Simulation summary

monoclinic C$_{16}$H$_{11}$BrO (P2$_{1}$/c), at 1 GPa
functional: HSE06+D3
volume: 9.8 Å³ per atom
experiment: C16H11BrO (P21/c) at ambient pressure: volume = 10.64 Å³/atom (153 K, diffraction)

rhombohedral SrSe (strontium selenide) (R3m)
functional: r²SCAN+rVV10 shifted to the HSE06 gap
refractive index at 589 nm (across c): 2.28
refractive index at 589 nm (along c): 2.36
experiment: SrSe (Fm-3m): refractive index = 2.22 (at 589 nm)

NaCl-type silver iodide
functional: r²SCAN+D3(BJ)
highest zone-centre vibration of the computed cell: 110.6 cm⁻¹

rhombohedral Si$_{5}$O(PO$_{4}$)$_{6}$ (silicon oxide phosphate) (R$\bar{3}$), carbon-for-oxygen substitution ($\mathrm{C_{O}}$), site 18f at 0.08 0.87 0.14
functional: HSE06
transition level above valence band (+2/0): 2.78 eV
transition level below conduction band (+2/0): 5.06 eV
transition level above valence band (0/-1): 4.53 eV
transition level below conduction band (0/-1): 3.31 eV
transition level above valence band (-1/-2): 4.59 eV
transition level below conduction band (-1/-2): 3.25 eV

rocksalt calcium oxide (Fm$\bar{3}$m), +3.6% shear strain between [110] and [001]
functional: r²SCAN+D4
remark: without LO-TO splitting
highest zone-center phonon: 289 cm⁻¹
experiment: unstrained CaO (Fm-3m): highest zone-centre phonon = 295 cm⁻¹ (infrared dielectric response)

monoclinic In$_{2}$Se$_{3}$ (indium(III) selenide) (Cc), (010) slab, top layer In, then Se, from the bulk band edges
functional: r²SCAN+rVV10
surface electron affinity: 5.36 eV
experiment: In2Se3 (α): surface electron affinity = 3.6 eV (nanostructure, 57 nm thick nanosheet)

monoclinic CaSbS$_{2}$Br (C2/m)
functional: r²SCAN+rVV10
energy above hull: 8 meV/atom
cohesive energy: 3.87 eV/atom
density: 3.82 g/cm³
formation energy with spin-orbit coupling: -1.331 eV/atom

trigonal Ca$_{4}$Bi$_{2}$O$_{9}$ (P$\bar{3}$c1)
functional: r2SCAN
rms displacement along one axis at 298 K (Ca): 0.080 Å
rms displacement along one axis at 298 K (Bi): 0.065 Å
rms displacement along one axis at 298 K (O): 0.087 Å

cubic ZnCoFe$_{4}$O$_{8}$ (F$\bar{4}$3m)
functional: r²SCAN+U
bulk modulus: 184 GPa

U2Ni12P7 (P-6)
functional: r2SCAN
sizes of spin moments (with spin-orbit coupling, U): 1.86 μB

Zr$_{3}$Si$_{2}$ contact on Si(100), with Sc segregation
functional: r²SCAN with HSE06 band edges
remark: this method failed its lab check
electron barrier: 0.19 eV
hole barrier: 0.93 eV

rhombohedral KTlO$_{2}$ (R$\bar{3}$m)
functional: r²SCAN shifted to the HSE06 gap
refractive index at 589 nm (across c): 2.29
refractive index at 589 nm (along c): 2.12

trigonal MgAl$_{2}$Si$_{4}$C$_{6}$ (P$\bar{3}$m1), carriers: holes
functional: PBEsol, with the gap widened to HSE06's
electronic permittivity with the gap widened to HSE06's: 6.7
static permittivity with the gap widened to HSE06's: 14.2

monoclinic GeMnSe$_{4}$ (C2/m)
functional: r²SCAN+rVV10
density: 5.613 g/cm³
mean distance to the nearest neighbour: 2.495 Å
lattice constant a: 13.22 Å
lattice constant b: 3.575 Å
lattice constant c: 6.250 Å
β of the conventional cell: 117.4 °

GdUH2I4 (P-6m2), at 600 K
functional: r²SCAN+rVV10
cubic forces at classical thermal displacements percent of harmonic: 27
four phonon percent of heat carrying phonons scattering: 14
tunnelling percent of conductivity: 2

hexagonal Mn$_{3}$Ni (P6$_{3}$/mmc)
functional: r2SCAN
volume: 13.0 Å³ per atom

triclinic Y$_{4}$Zr$_{3}$O$_{12}$ (P1)
functional: r2SCAN
remark: signs depend on the cell's orientation
Pockels coefficient (r11): 1.67 pm/V
Pockels coefficient (r13): -1.26 pm/V
Pockels coefficient (r53): 1.25 pm/V
Pockels coefficient (r12): 1.00 pm/V
Pockels coefficient (r22): 0.98 pm/V
Pockels coefficient (r23): -0.90 pm/V

ordered Zn₀.₅Hg₀.₅S₀.₂₅Se₀.₂₅Te₀.₅ (#35)
functional: r2SCAN
density: 6.680 g/cm³
mean distance to the nearest neighbour: 2.525 Å
lattice constant a: 8.497 Å
lattice constant b: 8.623 Å
lattice constant c: 6.094 Å
mean distance from the Zn site to its 4 nearest neighbours: 2.544 Å

orthorhombic Ba$_{2}$CdPaS$_{5}$ (Cmc2$_{1}$)
functional: r²SCAN+rVV10
energy above hull: 17 meV/atom
cohesive energy: 5.06 eV/atom
density: 5.35 g/cm³
formation energy with spin-orbit coupling: -1.947 eV/atom

hexagonal Y$_{3}$Pd$_{2}$Au$_{3}$ (P$\bar{6}$2m)
functional: r2SCAN
plasma frequency: 3.76 eV
rms Fermi velocity: 4.30 ×10⁵ m/s
resistivity times mean free path: 16.4 ×10⁻¹⁶ Ω m²
lowest plasma frequency: 3.43 eV
highest plasma frequency: 3.91 eV
resistivity times mean free path along best axis: 16.0 ×10⁻¹⁶ Ω m²

tetragonal Sr$_{2}$Ir$_{3}$PtGe$_{4}$ (P$\bar{4}$m2)
functional: r2SCAN
reflectance (450 nm): 48 %
reflectance (550 nm): 52 %
reflectance (633 nm): 59 %
reflectance (650 nm): 62 %

tetragonal Sr$_{2}$CaLa (P4mm)
functional: r2SCAN
mean Bader charge (Sr): 0.43 e
mean Bader charge (Ca): 0.32 e
mean Bader charge (La): -1.18 e

rhombohedral B$_{4}$P$_{2}$AsSb (R3m)
functional: HSE06
computed smallest direct gap: 2.528 eV

monoclinic TlTi$_{2}$Cl$_{6}$ (C2/m)
functional: r²SCAN+U+rVV10
other spins edge below the valence band top: 2.11 eV
other spins edge above the conduction band bottom: 1.39 eV